| Formula | Symmetry | Case | Theory | Remark | Result | experimental value |
|---|---|---|---|---|---|---|
| KGe5As5P2 | P2_1/c | - | r²SCAN+rVV10 | - | static permittivity 11.4 | - |
| Zr2C | R-3m | - | rev-vdW-DF2 | - | energy of formation -0.68 eV/atom | - |
| Ti6PdAg2 | I4/mmm | - | r2SCAN | - | density 6.72 g/cm³; energy above competing phases 3 meV/atom; cohesive energy 4.39 eV/atom; states at Fermi level 0.51 per eV per atom | - |
| barium carbonate | R3m | - | r2SCAN | without LO-TO splitting | top optical phonon 1412 cm-1 | BaCO3 (Pnma): highest zone-centre phonon = 1520 cm⁻¹ (unpolarised Raman) |
| BiNiO3 | R3 | - | r²SCAN+U | - | net moment 0.00 μB/atom | - |
| Na2SnF6 | P42/mnm | - | r2SCAN | - | electronic permittivity 1.91 | - |
| CaC2-I | I4/mmm | +1.5% uniaxial strain along [110] | PBEsol | - | lowest optical phonon at the zone centre (negative if imaginary) 208.0 cm⁻¹ | - |
| rhombohedral elemental antimony | - | +2% (0001) biaxial strain | r2SCAN | - | Drude plasma energy (mean over directions) 2.681 eV; Drude plasma energy (in the basal plane) 3.006 eV; Drude plasma energy (along c) 1.869 eV; resistivity times mean free path, ρλ (mean over directions) 67.51 10⁻¹⁶ Ω m²; resistivity times mean free path, ρλ (in the basal plane) 55.96 10⁻¹⁶ Ω m²; resistivity times mean free path, ρλ (along c) 115.0 10⁻¹⁶ Ω m² | - |
| ordered ZnS0.5Se0.5 | P3m1 | +0.8% (0001) biaxial strain | SevenNet-0 (machine-learned potential) | - | energy relative to the unstrained cell 1.031 meV/atom; mean in-plane stress, positive in tension 0.932 GPa | - |
| Li5NiN2 | P2/m | - | r2SCAN | - | volume 10.4 Å³/atom | - |
| Sr2RhH5 | P4/nmm | - | an optimally tuned hybrid (PBE-based) | - | tuned share of exact exchange at short range 24.4 %; spread of the Wannier function that it's tuned on 3.40 Å² | - |
| W2Al3 | I4/mmm | - | LDA | - | lowest optical phonon at the zone centre (negative if imaginary) 113.8 cm⁻¹ | - |